Calculated properties

| compound | space group | case | method | remark | result | experiment |
|---|---|---|---|---|---|---|
| Zn2(HPO3)2·5H2O | P-1 | electrons in the conduction band | HSE06 + spin-orbit coupling | - | thermopower at 900 K for a doping level of 1e+18 cm⁻³ -641 uV/K; thermopower at 900 K for a doping level of 1e+19 cm⁻³ -443 uV/K; thermopower at 900 K for a doping level of 1e+20 cm⁻³ -249 uV/K; thermopower at 900 K for a doping level of 1e+21 cm⁻³ -70 uV/K | - |
| PdAuIn4 | P4/mmm | neutral Pd on the Au site (Pd_Au), calculated in a cell of 24 atoms | r2SCAN | - | density of states within about 0.4 eV of the Fermi energy 0.362 states/eV per atom | - |
| paraelectric tin hexathiohypodiphosphate | - | for T = 300 K | r2SCAN | - | lattice contribution to the thermal conductivity 0.49 W m⁻¹ K⁻¹; lattice thermal conductivity κ_l in the absence of isotopic disorder 0.49 W m⁻¹ K⁻¹; lattice thermal conductivity κ_L for 100 nm grains 0.44 W m⁻¹ K⁻¹; lattice thermal diffusivity α_L 0.32 mm²/s; ρc_v 1.50 MJ/(m³ K); heat-capacity-weighted relative anharmonic linewidth (% of phonon frequency) 6.7 | Sn2P2S6 (Pc): thermal conductivity = 0.5 W/(m K) (single crystal, 298 K, component along Cartesian axis 1) |
| Te | R-3m | - | r²SCAN+rVV10 | - | Te–Te nearest-neighbor distance 3.03 Å | - |
| Cu2HgGeTe2Se2 | C2 | Li dopant on a Hg site (Li_Hg), Δμ at the growth limit of lowest defect ΔH_f | r²SCAN+rVV10 with HSE06 band edges | - | formation energy (E_F = E_g/2) 0.27 eV | - |
| ScHf3Co4 | Pmmm | - | r2SCAN | - | computed band gap including spin-orbit coupling 0.00 eV | - |
| ZnMnGa4Se8 | C2 | - | r²SCAN+rVV10 | - | ΔH_f -0.8 eV atom⁻¹ | - |
| AsP2O7 | P1 | - | r2SCAN | signs depend on the cell's orientation | piezoelectric constant e31 0.25 C m⁻²; piezoelectric constant e32 0.21 C m⁻²; piezoelectric constant e33 0.32 C m⁻²; piezoelectric constant e34 0.21 C m⁻²; piezoelectric constant e35 0.35 C m⁻²; piezoelectric constant e36 0.00 C m⁻² | - |
| NiCu4Al5 | C2/m | - | r²SCAN with the coupling to phonons | - | electronic heat capacity coefficient γ_el (r2SCAN functional) 6.71 mJ/(mol K²) | - |
| PtGe/AlGaN2(000-1) contact | - | - | r2SCAN | - | interfacial energy 1.74 J/m2 | - |
| PuNiAs | P63/mmc | - | r2SCAN | - | saturation magnetisation μ_0M_s 1.04 T; degree of spin polarisation at the Fermi energy 82 % | - |
| Y2PdSn | P21/m | - | r2SCAN | - | G 36.0 GPa; Young modulus 93.5 GPa; ν 0.30; crystal density 6.61 g/cm^3; bulk modulus of elasticity 75.5 GPa; universal anisotropy index A^U 1.3 | - |
| BaSi/Si(111) contact, with interfacial Zr | - | - | r2SCAN | - | interfacial energy 0.27 J/m2 | - |
| cadmium pyrotantalate | Fd-3m | - | a hybrid's calculation of manganese's light (HSE06 ΔSCF on r²SCAN+U's structure, scaled to measurement) | - | Mn²⁺ emission energy 2.35 eV | - |
| V2CO | Cmcm | - | r2SCAN | - | density of states within about 0.4 eV of the Fermi energy 0.625 states/eV per atom | - |
| barium hexafluoroarsenate | P1 | - | r²SCAN and r²SCAN+rVV10 | signs depend on the cell's orientation | electro-optic coefficient r22 -1.87 pm/V; electro-optic coefficient r12 1.83 pm/V; electro-optic coefficient r61 1.61 pm/V; electro-optic coefficient r52 0.47 pm/V; electro-optic coefficient r41 0.43 pm/V; electro-optic coefficient r32 0.17 pm/V | - |